Computed values

Q: What does self-consistent phonons (a learned potential corrected by PBEsol, on DFT's structure as the potential relaxed it when warm) give for SmN (Fm3̄m)?
A: The volume at 300 K by SCPH in a potential corrected to PBEsol is 15.90 Å³ per atom and the anharmonicity σ at 300 K by SCPH as relaxed by a learned potential corrected to PBEsol is 0.22.
Experimentally, SmN (Fm-3m) has a volume of 16.08 Å³/atom (diffraction).